crystal & symmetry & case & method & remark & result & experiment \\
\hline
lutetium orthotantalate & #88 & chlorine at the oxygen position (Cl_{O}) & r²SCAN with HSE06 band edges & further charges may be stable & zero-phonon line for hole capture in charge state 0 4.38 eV; relaxation energy for hole capture in charge state 0 0.95 eV; average vibrational quantum for hole capture by a center of charge 0 74 meV; classical barrier height E_b for nonradiative h⁺ capture at q = 0 3.09 eV; free-to-bound emission peak (radiative hole capture, initial q = 0) 3.43 eV; PL band width W(300 K) for hole capture by the 0 state 0.66 eV & - \\
rutile tungsten(IV) oxide & - & - & r²SCAN+D3(BJ) & - & average volume per atom 11.0 Å3/atom & WO2 (P21/c): volume 11.09 Å³/atom (diffraction) \\
Ca₄Pd₄ZnHg & #12 & - & DFT-PBEsol & - & average volume per atom 21.3 Å3/atom & - \\
LaTi₂PdIr & #107 & - & MACE-MPA-0 (machine-learned potential) & - & compression modulus 104 GPa & - \\
VFe₄Pt₅ & #123 & - & DFT-r2SCAN & - & net spin moment 0.00 μB/atom & - \\
Ti₂RuNi₂Ag₅ & #123 & - & PET-OMat-S (machine-learned potential) & - & E_form 0.27 eV/atom & - \\
RbLaHgTe₃ & #63 & - & r²SCAN+rVV10 & - & magnitude of e²qQ/h at the La site 23.9 MHz; highest-frequency La NQR line 5.10 MHz & - \\
cinnabar-type mercury(II) selenide & - & vacant mercury site (Va_{Hg}), in the growth regime where the defect forms most readily & r²SCAN+rVV10 with HSE06 band edges & - & defect formation energy at the valence band maximum (q = +2) 0.41 eV; defect formation energy at the valence band maximum (q = +1) 1.46 eV; defect formation energy at the valence band maximum (q = 0) 1.37 eV; defect formation energy at the valence band maximum (q = -1) 1.93 eV; defect formation energy at the valence band maximum (q = -2) 2.52 eV & - \\
LaCeSi & #139 & - & DFT-r2SCAN & - & interband contribution to ε_2 at 0.5 eV 64; interband contribution to ε_2 at 0.75 eV 34; interband contribution to ε_2 at 1 eV 35; interband contribution to ε_2 at 1.25 eV 28; interband contribution to ε_2 at 1.5 eV 25; interband contribution to ε_2 at 2 eV 19 & - \\
Ni2BeSi2 & P4/mmm & - & DFT-r2SCAN & - & theoretical density 5.41 g/cm^3; decomposition energy ΔE_d (compound minus competing phases) 97 meV/atom; cohesive energy per atom 4.86 eV/atom; N(E_F) 0.33 per eV per atom & - \\
pilsenite (Bi₄Te₃) & - & - & r²SCAN+D4 & - & bandwidth of hyperbolic dispersion 0.00 eV; CIELAB chroma 4; CIE 1976 lightness (L*) 87; a* value -3; CIELAB b* -3; solar absorption efficiency of a flat surface 36 % & - \\
hafnium zirconate & #7 & tungsten at the hafnium position (W_{Hf}), ordered alloy structure & DFT-HSE06 & some electrons of W_Hf(-3) may be the host's own; some electrons of W_Hf(-4) may be the host's own & transition level (-3/-4) above E_v 5.36 eV; transition level (-3/-4) below E_c 0.22 eV & - \\
Ba2CuTaO6 & Fm-3m & - & r²SCAN and HSE06 & - & band center of the strongest IR absorption 247 cm-1; integrated molar absorption coefficient of the strongest IR band 6726 km/mol; total infrared absorption intensity 16614 km/mol; highest longitudinal-optic (LO) polar mode frequency 655 cm-1 & - \\
BaEr2ZnO5 & Pnma & - & DFT-r2SCAN & - & principal component of the electric field gradient at the barium site 11.3 ×10²¹ V/m²; electric field gradient asymmetry η at the barium nucleus 0.17; magnitude of e²qQ/h at the Ba site 64.6 MHz; highest-frequency Ba NQR line 32.4 MHz; principal component of the electric field gradient at the zinc site 4.84 ×10²¹ V/m²; electric field gradient asymmetry η at the zinc nucleus 0.11 & - \\
orthorhombic perovskite scandium orthoaluminate & - & magnesium at the aluminum position (Mg_{Al}), in the growth regime where the defect forms most readily & r²SCAN with HSE06 band edges & further charges may be stable & defect formation energy at the valence band maximum (q = +1) 3.09 eV; defect formation energy at the valence band maximum (q = 0) 2.48 eV; defect formation energy at the valence band maximum (q = -1) 3.32 eV & - \\
Sc₂Pd₂GaAl₃ & #8 & - & DFT-r2SCAN & - & Re(ε) at 633 nm -2.9; absorptive part ε_2 of the complex permittivity for 633 nm light 20 & - \\
CuRuF₆ & #2 & - & r²SCAN+U & - & principal component of the electric field gradient at the copper site -23.4 ×10²¹ V/m²; electric field gradient asymmetry η at the copper nucleus 0.18; magnitude of e²qQ/h at the Cu site 124 MHz; highest-frequency Cu NQR line 62.5 MHz; principal component of the electric field gradient at the ruthenium site 15.0 ×10²¹ V/m²; electric field gradient asymmetry η at the ruthenium nucleus 0.24 & - \\
TiNiCuIn & F-43m & - & DFT-PBEsol & - & compression modulus 152 GPa & - \\
Bi₂CN₂O₂ & #194 & - & GAM & - & C13 72.80 GPa; C33 152.2 GPa; C44 14.54 GPa; Poisson's ratio ν_H in the Hill approximation 0.379; longitudinal sound speed in the polycrystalline material 4.105 km/s; isotropic aggregate V_S 1.813 km/s & - \\
EuMgCd & #189 & - & DFT-r2SCAN & - & electronic density of states at the Fermi level N(E_F) 0.89 per eV per atom & - \\
InScAl3N5 & R3m & +2.4% uniaxial strain along [0001] & DFT-r2SCAN & - & softest optical mode frequency at q = 0 (negative if unstable) 73.41 cm-1; one-third of the trace of the high-frequency dielectric tensor 5.315; orientationally averaged refractive index in the long-wavelength limit 2.305 & - \\
K3Mg2Br7 & Cmmm & - & DFT-HSE06 & - & theoretical energy gap 4.49 eV & - \\
silver indium tungsten oxide & #13 & - & DFT-r2SCAN & - & theoretical minimum vertical gap between the valence and conduction bands 2.48 eV; theoretical energy gap including spin-orbit interaction 2.33 eV & AgInW2O8 (P2/c): band gap 3.12 eV (nanostructure, UV-vis diffuse reflectance) \\
Y₄MgAl₁₂ & #229 & - & DFT-r2SCAN & - & principal component of the electric field gradient at the yttrium site 3.99 ×10²¹ V/m²; electric field gradient asymmetry η at the yttrium nucleus 0.00; principal component of the electric field gradient at the magnesium site 0.00 ×10²¹ V/m² & - \\